Task: estimate the DFT-PBEsol result for HfZr2NbO8 in I4/mmm.
Answer: formation enthalpy -3.2 eV/atom

Task: estimate the r2SCAN with HSE06's shift result for amorphous Hf36La34Zr30 oxide (remark: a learned potential made the glass).
Answer: theoretical Tauc gap 5.313 eV and refractive index at a wavelength of 633 nm 2.110

Q: What does r2SCAN+rVV10 give for AgBiP2Se6 in R-3?
A: The mean Ag Bader volume is 20.3 Å³, the mean Bi Bader volume is 24.1 Å³, the mean P Bader volume is 15.1 Å³ and the mean Se Bader volume is 30.4 Å³.

Q: What does r2SCAN+rVV10 give for CsLuS2 in P63/mmc?
A: The average vibrational frequency of the cesium atoms is 71 cm⁻¹, the average vibrational frequency of the lutetium atoms is 103 cm⁻¹ and the average vibrational frequency of the sulfur atoms is 227 cm⁻¹.

Task: estimate the DFT (r2SCAN) result for ZnMn2S4 in Fd-3m (remark: without LO-TO splitting).
Answer: highest optical phonon frequency at Γ 372 cm⁻¹

Q: What does DFT (r2SCAN) give for Hf3Ta3N in Fd-3m?
A: The CIE L* is 77, the CIELAB red-green coordinate a* is 2, the b* (CIELAB color) is -1 and the metric chroma C*ab is 2.

Task: estimate the DFT-PBE result for scheelite-type HfGeO4.
Answer: unit cell dimension a 4.900 Å and length of lattice vector c 10.639 Å
Experiment gives it a = 4.862, c = 10.497 Å.

Q: What does rev-vdW-DF2 give for Mg2In2S3Te2 in P-3m1?
A: The c13 is 13.29 GPa, the c33 is 50.06 GPa, the c44 is 12.57 GPa and the Poisson's ratio (Hill) is 0.279.

Q: What does r2SCAN with HSE06 band edges give for Ca vacancy in LiCa7Ge3H3 in Pnma (site 8d at 0.09 0.11 0.94, in the growth that favours it most) (remark: further charges may be stable)?
A: The formation energy with the Fermi level at midgap is 1.08 eV.

Task: estimate the PET-OMat-S (machine-learned potential) result for La2Sc4As2S in Cm ((001) in-plane biaxial strain of -0.8%).
Answer: energy relative to the unstrained structure 1.038 meV atom⁻¹ and half-trace of the in-plane stress tensor (compression negative) -0.849 GPa

Task: estimate the hybrid DFT (HSE06) result for Cs2CoF4 in I4/mmm.
Answer: theoretical minimum direct band gap 5.09 eV

Q: What does MACE-MPA-0 (machine-learned potential) give for Ru2Cu7PtAl4 in Amm2?
A: The transverse elastic wave velocity in the polycrystal is 1.679 km/s and the elastic Debye temperature θD is 238.8 K.